Computed values

PBE run on NbSiAs (P4/nmm, #129), -2% (001) biaxial strain finished: calculated band gap E_g = 0.00 eV [expt.: unstrained NbSiAs (P4/nmm): band gap = 0 eV (a metal, no gap)]
HSE06 run on caesium tetrafluoroborate (CsBF4) (P4/nmm, #129) finished: calculated band gap E_g = 9.73 eV
HSE06 run on Cr2SbAsO6 (R3, #146) finished: calculated band gap E_g = 4.10 eV
r²SCAN run on Sr2BC2N2(CN) (P-1) finished: calculated band gap E_g = 1.11 eV
r²SCAN run on RhCuAl4 intermetallic (I422, #97) finished: calculated band gap E_g = 0.00 eV
r2SCAN+U run on YCrSbO6 (P312, #149) finished: calculated band gap E_g = 0.37 eV
GW (G0W0@r2SCAN) run on IrSbP (P2_1/c, #14), start: r²SCAN finished: calculated band gap E_g = 1.48 eV
HSE06 run on cesium rubidium technetium chloride CsRbTc2Cl6 (Fm-3m, #225) finished: calculated band gap E_g = 2.98 eV
HSE06 run on scandium aluminate (ScAlO3) (R-3, #148) finished: calculated band gap E_g = 6.37 eV
GW (G0W0@PBEsol) run on NaCl-type magnesium selenide, +3% strain along the [110] axis, no transverse cell relaxation finished: calculated band gap E_g = 2.58 eV [expt.: unstrained MgSe (zinc blende, F-43m): band gap = 4.05 eV (300 K)]
DD-r2SCANH with spin-orbit coupling run on LiPb2Br5 (C2/c) finished: calculated band gap E_g = 3.71 eV
HSE06@PBE run on quartz (silicon dioxide) (P3_121, #152), under uniaxial strain of +3.6% in the [0001] direction finished: calculated band gap E_g = 7.57 eV [expt.: unstrained SiO2 (quartz, P3121): band gap = 9.0 eV (approximate)]
r²SCAN run on Cs2MnV2O6Br2 (Cmm2, #35) finished: calculated band gap E_g = 1.65 eV
HSE06@PBE run on RbH (Fm-3m), on the lattice of CsH finished: calculated band gap E_g = 3.84 eV [expt.: unstrained RbH (Fm-3m): optical gap = 4.91 eV (at an unstated temperature, by optical transmission)]
PBEsol+D3(BJ) run on AlB2N3 (I-4m2, #119), +1% (100) biaxial strain finished: calculated band gap E_g = 2.90 eV
GW (G0W0@r2SCAN) run on potassium gold antimonide K2AuSb (Cmcm, #63) finished: calculated band gap E_g = 1.87 eV
r²SCAN run on In4Ga4As3P5 (Amm2, #38) finished: calculated band gap E_g = 1.00 eV
HSE06 run on KMgP (P4/nmm) finished: calculated band gap E_g = 2.50 eV
LAK run on TiTaAl2 intermetallic (P4/mmm, #123) finished: calculated band gap E_g = 0.00 eV
HSE06 run on francium yttrium actinium sulfide Fr2YAcS4 (R-3m, #166) finished: calculated band gap E_g = 3.23 eV
WC run on indium lithium oxide InLiO (P4/mmm, #123), (1 1 0) slab, 6.2 Å thick layer finished: calculated band gap E_g = 0.00 eV
r2SCAN+U run on lithium manganese fluoride LiMnF4 (R3, #146) finished: calculated band gap E_g = 2.32 eV
GW (G0W0@PBE) run on BN (F-43m), -0.5% biaxial strain in the (001) plane finished: calculated band gap E_g = 6.02 eV [expt.: unstrained BN (cubic, F-43m): band gap = 6.0 eV]
HSE06 run on Cs2In3 intermetallic (I4/mmm, #139) finished: calculated band gap E_g = 0.25 eV